Calculated properties

We ran PBEsol on Cs2Li2ZrSe4 (space group C222) and found that its static relative permittivity is 9.0. When ordered Sr2.5Ca0.5AlO4F (space group Fmm2) is calculated with r2SCAN, the static relative permittivity is 16.5. When wolframite-type MnMoO4 is calculated with r2SCAN, with HSE06's ε∞, the static relative permittivity is 17.5. As measured, MnMoO4 (C2/m) has a static permittivity of 9.32 (polycrystal, 97% dense, microwave dielectric measurement). When ordered Sc0.25Al0.75N (space group R3m) is calculated with r2SCAN+D3(BJ)-ATM, the static relative permittivity is 9.4. In the lab, Sc0.25Al0.75N (wurtzite, P63mc) shows a static permittivity of 12.5 (film, along c, impedance spectroscopy).